{"compound": "orthorhombic Ti4BaO9", "space_group": "Pmmn, No. 59", "system": "free holes", "method": "HSE06 with spin–orbit coupling", "remark": "The holes are so heavy that they may hop rather than move in bands, which the calculation assumes", "thermoelectric power (TEP) at 600 K with doping of 1e+18 per cubic centimetre [μV K⁻¹]": 834, "thermoelectric power (TEP) at 600 K with doping of 1e+19 per cubic centimetre [μV K⁻¹]": 635, "thermoelectric power (TEP) at 600 K with doping of 1e+20 per cubic centimetre [μV K⁻¹]": 437, "thermoelectric power (TEP) at 600 K with doping of 1e+21 per cubic centimetre [μV K⁻¹]": 241}
{"compound": "monoclinic TlI2Br6", "space_group": "C2/c, No. 15", "method": "r²SCAN+rVV10", "mean energy of the filled bromine 4p states measured from the Fermi level [eV]": -1.95}
{"compound": "Mg5In6", "space_group": "C2/m", "method": "r2SCAN meta-GGA", "average Bader charge of Mg [e]": 1.36, "average Bader charge of In [e]": -1.14}
{"compound": "tetragonal In3Zr2", "space_group": "P4/m, No. 83", "method": "r2SCAN meta-GGA", "elastic tensor component C16 [GPa]": -4.5}
{"compound": "orthorhombic PdTe4", "space_group": "Pmna, No. 53", "method": "r²SCAN+rVV10", "remark": "metallic, and in good metals electrons carry most of the heat", "B/G": 3.70, "longitudinal sound velocity [km/s]": 2.78, "shear wave velocity [km/s]": 1.24, "mean sound velocity vm [km/s]": 1.40, "TD [K]": 137, "minimal lattice thermal conductivity (k_min) [W/m-K]": 0.32}
{"compound": "monoclinic In6P5As", "space_group": "Pm, No. 6", "system": "tellurium substituting for phosphorus (Te_P) (site 2 of 5), on 1 of 10 sublattice sites", "method": "PET-OMat-S (machine-learned potential)", "ΔE_sub [eV]": 0.1}
{"compound": "tetragonal PtYBa", "space_group": "P4/nmm, No. 129", "method": "r2SCAN meta-GGA", "average atomic basin volume of barium from Bader analysis [Å^3]": 32.9, "average atomic basin volume of yttrium from Bader analysis [Å^3]": 17.9, "average atomic basin volume of platinum from Bader analysis [Å^3]": 43.4}
{"compound": "SrW2Si2C", "space_group": "P4/mmm", "method": "r2SCAN meta-GGA", "R at λ = 450 nm [%]": 47, "R at λ = 550 nm [%]": 52, "R at λ = 633 nm [%]": 51, "R at λ = 650 nm [%]": 52}
{"compound": "Ca2Ge7O16", "space_group": "P-4b2", "system": "Ca vacancy, in the growth that favours it most", "method": "r²SCAN with HSE06 band edges", "remark": "further charges may be stable", "midgap formation energy [eV]": 3.40}
{"compound": "monoclinic Y2K5Si4O13F", "space_group": "P21/m, No. 11", "system": "chlorine substituting for oxygen (Cl_O), 2e site (0.72, 0.25, 0.49)", "method": "HSE06 hybrid DFT", "(+/-) transition level above the valence band [eV]": 4.77, "(+/-) transition level below the conduction band [eV]": 1.40}
{"compound": "Cu3Au-type Ir3Ta", "system": "at a pressure of 2 GPa", "method": "DFT (PBEsol)", "lowest optical-branch frequency at the BZ center (negative for an imaginary mode) [cm⁻¹]": 132.4}
{"compound": "tetragonal Al4PdLa2Ge2", "space_group": "I4/mmm, No. 139", "method": "r2SCAN meta-GGA", "cell volume per atom [Å3/atom]": 21}
{"compound": "A15 W", "method": "r²SCAN+rVV10", "average DOS within approximately ±0.4 eV of the Fermi level [states/eV per atom]": 0.372}
{"compound": "orthorhombic CrSbSe3", "space_group": "Pnma, No. 62", "system": "tin substituting for antimony (Sn_Sb), on 1 of 8 sublattice sites", "method": "rMS-RPBEl", "net spin magnetic moment per cell [μ_B]": 23, "highest spin moment of any atom [μ_B]": 3.101}
{"compound": "monoclinic BiTl2YS4", "space_group": "P2/m, No. 10", "method": "r2SCAN meta-GGA", "conduction-band effective mass [m_e]": 0.25}
{"compound": "tetragonal SnAl2Se", "space_group": "I-42d, No. 122", "method": "DFT (PBEsol)", "remark": "without LO-TO splitting", "highest Γ-point phonon frequency [cm⁻¹]": 336}
{"compound": "trigonal InAgP2Se6", "space_group": "P-31c, No. 163", "method": "r²SCAN with spin–orbit coupling", "valence-band spin splitting [meV]": 0.00, "valence-band spin-splitting strength αv [eV Å]": 0.00, "CB spin splitting [meV]": 0.00, "spin-splitting parameter α of the conduction band [eV Å]": 0.00}
{"compound": "Ga11O15N", "space_group": "P1", "method": "r²SCAN shifted to the HSE06 gap", "long-wavelength index of refraction": 1.91, "high-frequency dielectric constant": 3.66, "n at 589 nm": 1.95, "Δn (long-wavelength limit)": 0.028, "refractive-index anisotropy at 589 nm": 0.026, "constringence": 38}
{"compound": "tetragonal GaNi7Sb2As2", "space_group": "I4/mmm, No. 139", "method": "r2SCAN meta-GGA", "formation enthalpy [eV per atom]": -0.2}
{"compound": "NaTbO2", "space_group": "I41/amd", "method": "r2SCAN meta-GGA", "average Bader charge of Na [e]": 0.85, "average Bader charge of Tb [e]": 2.12, "average Bader charge of O [e]": -1.48}
{"compound": "orthorhombic TiAgCuFr2S4", "space_group": "C222, No. 21", "system": "+2% [010] uniaxial strain", "method": "r2SCAN meta-GGA", "a-axis length [angstrom]": 6.059, "b-axis lattice constant [angstrom]": 14.52, "lattice parameter c [angstrom]": 5.689, "theoretical density [g/cc]": 5.266, "avg. NN distance rNN [angstrom]": 2.626, "shortest S–X distance (X in the first shell) [angstrom]": 2.288}
{"compound": "Mg12Zn6Ga", "space_group": "R-3", "method": "r2SCAN meta-GGA", "number of electrons in occupied 3d states per Zn atom": 10, "mean energy of the filled zinc 3d states measured from the Fermi level [eV]": -7.52, "number of electrons in occupied 4s states per Ga atom": 1.7, "mean energy of the filled gallium 4s states measured from the Fermi level [eV]": -6.22, "number of electrons in occupied 4p states per Ga atom": 3.8, "mean energy of the filled gallium 4p states measured from the Fermi level [eV]": -2.62}
{"compound": "hexagonal Ru2LaBa3O9", "space_group": "P63/mmc, No. 194", "system": "(0001) slab, outermost layer a half-occupied layer of La, subsurface 3 O", "method": "r2SCAN meta-GGA", "vertical relaxation of surface lanthanum (negative towards the centre of the slab) [angstrom]": -0.16}
{"compound": "ilmenite-type BiNaO3", "method": "r²SCAN+rVV10", "cell volume per atom [Å3/atom]": 14, "observed": "volume 14.30 Å³/atom (diffraction)"}